According to r²SCAN, SrAgP (P63/mmc, hexagonal) (remark: without LO-TO splitting) has a top optical phonon of 241 cm⁻¹.
According to MACE-MPA-0 (machine-learned potential), Zr4AuCu (Cmmm) (remark: without LO-TO splitting) has a top optical phonon of 201 cm⁻¹.
At the GGA-PBEsol level, Ba2CuO3 (Immm, orthorhombic) (+1.5% biaxial strain parallel to (001)) (remark: without LO-TO splitting) shows a top optical phonon of 490 cm⁻¹.
According to MACE-MPA-0 (machine-learned potential), Co2NiGe2 (R3m) (remark: without LO-TO splitting) has a top optical phonon of 254 cm⁻¹.
At the GGA-PBEsol level, BaPbF6 (R-3m, rhombohedral) (remark: without LO-TO splitting) shows a top optical phonon of 512 cm⁻¹.
At the GGA-PBEsol level, ScNi2P2 (P-3m1, trigonal) (remark: without LO-TO splitting) shows a top optical phonon of 376 cm⁻¹.
At the GGA-PBEsol level, SrPb3Se4 (Cmmm, orthorhombic) (remark: without LO-TO splitting) shows a top optical phonon of 148 cm⁻¹.
According to r²SCAN+U+rVV10, γ-FeO(OH) (Cmc21, orthorhombic) (remark: without LO-TO splitting) has a top optical phonon of 3131 cm⁻¹. In experiments on FeO(OH) (alpha, orthorhombic goethite, Pnma), the highest zone-centre phonon is 3082 cm⁻¹ (single crystal, 300 K, Raman).